Reported measurements

Mn2Au (I4/mmm, 6 atoms per cell, diffraction) | lab-measured | volume of the unit cell 94.57 Å³
SnPH4C5NO3 (P21/c, 60 atoms per cell, 110 K, diffraction) | lab-measured | volume of the unit cell 745.9 Å³
SnPS3 (Pc, 20 atoms per cell, diffraction) | lab-measured | volume of the unit cell 457.3 Å³
C4H4Br (P21/c, Z = 4, 133 K, diffraction) | lab-measured | volume of the unit cell 417.5 Å³
Zn4B6SeO12 (I-43m, 46 atoms per cell, 120 K, diffraction) | lab-measured | volume of the unit cell 453.2 Å³
BaCu8As4 (I4/m, 26 atoms per cell, diffraction) | lab-measured | volume of the unit cell 433.8 Å³
Th2Ni17 (P63/mmc, Z = 2, diffraction) | lab-measured | volume of the unit cell 493.9 Å³
FePt (tetragonal, P4/mmm, Z = 1, primitive tetragonal cell, X-ray powder diffraction) | lab-measured | volume of the unit cell 27.52 Å³
Zr2Ga (I4/mcm, Z = 4, diffraction) | lab-measured | volume of the unit cell 244.7 Å³
Pd5TlAs (P4/mmm, Z = 1, powder XRD) | lab-measured | volume of the unit cell 112.8 Å³
C6H3ONCl4 (P-1, Z = 2, 100 K, diffraction) | lab-measured | volume of the unit cell 456.7 Å³
Al2Ca3(SiO4)3 (grossular, Ia-3d, Z = 8) | lab-measured | volume of the unit cell 1681 Å³
NaI (cubic, Fm-3m, Z = 4) | lab-measured | volume of the unit cell 266.2 Å³
Ba3Tm2O5Cl2 (I4/mmm, 24 atoms per cell, single crystal, 200 K, single-crystal X-ray diffraction) | lab-measured | volume of the unit cell 466.9 Å³
TlFe2Se2 (I4/mmm, Z = 2, X-ray diffraction) | lab-measured | volume of the unit cell 211.8 Å³
C5H6O4S3 (C2/c, Z = 4, 293 K, diffraction) | lab-measured | volume of the unit cell 851.7 Å³